Compound  Space group  System  Method  V/N [Å^3/atom]  measured
AgTeS2  Pmn21  -  HSE06  25.0  -
NbPtAl  F-43m  -  r2SCAN  18.4  -
TiRuO3  R-3  -  r²SCAN+U+rVV10  10.3  -
CsVCl3 (cesium trichlorovanadate(II))  P63/mmc  -  MACE-MPA-0 (machine-learned potential)  28.0  volume = 27.28 Å³/atom (diffraction)
RbSm(CO3)2  C2/c  -  r2SCAN  14.1  -
C12H10N2Te2  P1  at 3 GPa  rVV10  10.2  -
Sc2S  P4/nmm  +0.75% biaxial strain in the (100) plane  PET-OMat-S (machine-learned potential)  21.0  -
Pr2ZnGeO6  R-3  -  r2SCAN  11.7  -